Barium
Atomic electron affinity: 0.14 eV

Tellurium
Atomic electron affinity: 1.97 eV